First-principles data

| Formula | Space group | Case | Functional | Remark | Result | experiment |
|---|---|---|---|---|---|---|
| fluorite-type F2Pb | - | 5 GPa | r2SCAN | - | volume 16 Å3/atom | F2Pb (Fm-3m) at ambient pressure: volume 18.02 Å³/atom (diffraction) |
| Li4N4WZn | Pmmn | temperature: 300 | r2SCAN | - | κL along the highest-κ direction at 300 K (r2SCAN, BTE) 11.59 W/mK; r2SCAN-BTE orientationally averaged lattice thermal conductivity at 300 K in the isotopically pure limit 10.10 W/mK; r2SCAN BTE 4ph share of heat-carrying phonon scattering at T = 300 K 4 %; Λ50 at 300 K (phonon BTE, r2SCAN) 64.8 nm; BTE-calculated LTC along the a axis at 300 K using r2SCAN 11.59 W/mK; κ_lat,b (300 K, BTE, r2SCAN) 10.80 W/mK | - |
| K2ThF6 | I4/mmm | - | PBE0 | - | volume 28 Å3/atom | - |
| SeSr | Fm-3m | cell parameters taken from BaSe | PBEsol | - | conduction-band effective mass 0.20 m₀ | - |
| KO6OsSrTi | Fddd | transition: Néel | r²SCAN+U fit to orders, Monte Carlo | - | T_N (fit to magnetic configurations) 188 K | - |
| Cl5KPdTl2 | P4/mmm | - | HSE06 | - | E_form -1.1 eV per atom | - |
| EuBrCl | Pnma | - | PBE | - | highest magnetic moment on any atom 6.87 μ_B; μ0M 0.99 T; energetic preference for ferromagnetism over the lowest-lying alternative ordering 2 meV per magnetic atom | - |
| Pt2Th | Imma | NM calculation | PBE | - | volumetric mass density 15.80 g/cm^3; E_coh 6.88 eV per atom; DOS at EF 0.58 per eV per atom | - |
| AgAlS2 | P3m1 | - | r2SCAN | - | electron density-of-states effective mass 0.31 m₀; electron effective mass in the lightest direction 0.20 m₀; electron effective mass in the heaviest direction 0.33 m₀; energy separation to the next conduction band at the CBM 3.03 eV; density of states effective mass of holes mdh 3.66 m₀; mh* along the lightest direction 0.83 m₀ | - |
| O4Se3Sm4 | Amm2 | - | self-consistent phonons (a learned potential corrected by PBEsol, on DFT's structure as the potential relaxed it when warm) | - | vibrational free energy at 300 K (SCPH, PBEsol-corrected ML potential) -3.0 meV/atom; V_atom (300 K, SCPH, PBEsol-corrected machine-learned force field) 18.87 Å3/atom; SCPH anharmonicity parameter σ at 300 K with a PBEsol-corrected interatomic potential 0.21 | volume 19.02 Å³/atom (293 K, diffraction) |
| AgH4O4Y | P2/m | - | vdW-DF2 | - | computed smallest direct gap 1.805 eV | - |
| CaCl2-type CaBr2 | Pnnm | - | r²SCAN+rVV10 | - | volumetric mass density 3.45 g/cm^3; energy relative to the most stable decomposition products 5 meV/atom; E_coh 4.02 eV per atom | density 3.35 g/cm³ (298 K), cohesive energy 257.3 kcal/mol, or 3.719 eV per atom |
| CaAgSb | Pnma | - | HSE06 | - | net spin moment 0.0 μ_B/atom | - |
| F24In7Ta4 | P-1 | wavelength: 633, thickness: 10 | r²SCAN+rVV10 | - | lowest plasma energy ħω_p over all polarisations 0.00 eV; median-to-maximum ratio of the plasma frequencies along the three principal axes 0.70; spectral width of the transparent region above the lowest plasmon frequency 0.91 eV; optical reflectance for 633 nm light 31 %; quasi-static Q_LSPR (−ε1/ε2) at 633 nm 0.00; L* value 64 | - |
| C3CaCuN6Sc | P63 | - | r²SCANh | - | energy relative to the most stable decomposition products 88 meV/atom | - |
| Ge2N4Th | I-4 | - | r2SCAN | without LO-TO splitting | maximum zone-center phonon frequency (no LO-TO splitting) 808 1/cm | - |
| rock-salt TeY | Fm-3m | - | r²SCAN+rVV10 | - | E_form -1.5 eV per atom | - |
| FO2Os | P21/c | - | a test of r²SCAN+rVV10's magnetic order (no splitting calculated) | - | mean AM spin splitting at the HSE06 level 0.000 eV | - |
| Mn3S2Se | P-62m | - | a study of an altermagnet's splitting in HSE06 (with r²SCAN's k-mesh correction) | from a coarse k-mesh | mean AM spin splitting at the HSE06 level 0.256 eV | - |
| InGaN2 | P3m1 | -3% biaxial strain in the (0001) plane, other dimensions held | PBE | - | energy relative to the unstrained structure 27.46 meV/atom; mean in-plane stress (negative in compression) -11.13 GPa | - |
| F4MnSr | I4/mcm | - | PBE | - | volume 15 Å3/atom | - |
| LiFe2O2(BO3) | P2/m | - | r²SCAN+U | - | E_form -2.1 eV per atom | - |
| BaGe3Pt | I4mm | - | PBEsol | - | λ⟨ω²⟩ 98 meV²; ω_log 14.3 meV | - |
| Br5Sn2Tl | I4/mcm | indium incorporated on the tin sublattice | the study of a defect (r²SCAN+rVV10, against HSE06's band edges) | - | defect formation energy for a midgap Fermi level, minimized over the allowed atomic chemical potentials 0.37 eV; hν_max of the emission band 0.49 eV | - |